Calculated properties

Compound, Space group, System, Theory, Remark, Formation energy [eV/atom], experimental value
Cd3Mn2Te5, I-4m2, -, r2SCAN+rVV10, -, -0.53, -
RbIrCdIn2, No. 123, -, r2SCAN meta-GGA, -, -0.28, -
Na2AuBi3ZrS8, No. 12, -, DFT (PBEsol), -, -0.75, -
Ta2AuSi, P4/mmm, -, r2SCAN meta-GGA, -, -0.17, -
Hf5Ru3, P4/mmm, -, r2SCAN meta-GGA, -, -0.60, -
LaNi, No. 62, -, r2SCAN meta-GGA, -, -0.26, "LaNi (CrB type, Cmcm): formation enthalpy -49.6 kJ/mol"
Hg3Be2Se4Te, No. 44, -, DFT (PBEsol), -, -0.34, -
ScPd, Pm-3m, on the r2SCAN structure, RPA, -, -0.93, formation enthalpy -0.926 eV/atom
Hf3Ni4Ge2Si2, No. 71, -, r2SCAN meta-GGA, -, -0.81, -
Co2AgSi2, No. 127, -, LAK, doubtful: it includes the strain energy of another functional's geometry, 0.03, -
C5H4ClNO, No. 43, -, r2SCAN+rVV10, -, -0.21, -
Ru4AuGa5, No. 123, -, r2SCAN+SOC, -, -0.29, -
SmMoMnGe2, No. 129, -, r2SCAN meta-GGA, -, -0.51, -
K(IF5)2(HF2), No. 140, -, r2SCAN meta-GGA, -, -1.89, -
Rh2Pt3, No. 166, -, SCAN, doubtful: it includes the strain energy of another functional's geometry, -0.02, -
zinc-blende boron phosphide, No. 216, -, r2SCAN-L, -, -0.46, "formation enthalpy -115 kJ/mol (from β-rhombohedral boron and white phosphorus, at 298 K, by fluorine combustion calorimetry)"
WRu5, No. 189, -, r2SCAN meta-GGA, -, -0.03, -
SrMg2Cu4, I4/mcm, -, r2SCAN meta-GGA, -, -0.05, -
Ga2SnI6, No. 146, -, SCAN+rVV10, -, -0.72, -
lithium fluoride (LiF), -, -, DFT-LDA, -, -3.18, formation enthalpy -146.3 kcal/mol (rock-salt)
Sc2ZrNi4Ge2Si2, No. 71, -, r2SCAN meta-GGA, -, -0.86, -
Sr2SeCl2, No. 166, -, r2SCAN+rVV10, -, -2.65, -
CaPtInGa, No. 36, -, r2SCAN meta-GGA, -, -0.82, -
Mn3CoSi, No. 198, -, r2SCAN meta-GGA, -, -0.28, -
K2MgGeSe4, No. 121, -, PET-MAD-S 1.6 (machine-learned potential), -, -1.15, -
Ti2Ta2N3, I4/mmm, -, DFT-LDA, doubtful: it includes the strain energy of another functional's geometry, -1.67, -
AlB2-type niobium diboride, -, -, PBE0, -, -0.81, "formation enthalpy -0.7566 eV/atom (298 K, calorimetry)"
CsRb2ScCl6, No. 14, -, r2SCAN+rVV10, -, -2.43, -
C7H8N2OS, P21/c, -, r2SCAN+rVV10, -, -0.12, -
Zr3S4Te2, No. 164, -, HSE06 hybrid DFT, doubtful: it includes the strain energy of another functional's geometry, -1.49, -
AgBiRuO4, P-1, -, r2SCAN+rVV10, -, -1.03, -
Sr3Au4Si4, No. 71, -, r2SCAN meta-GGA, -, -0.63, -